Radon (Rn) has no positive electron affinity: its atomic anion is unbound. The electron affinity of thorium (Th) is 59 kJ/mol. Uranium (U)'s electron affinity is 30 kJ/mol.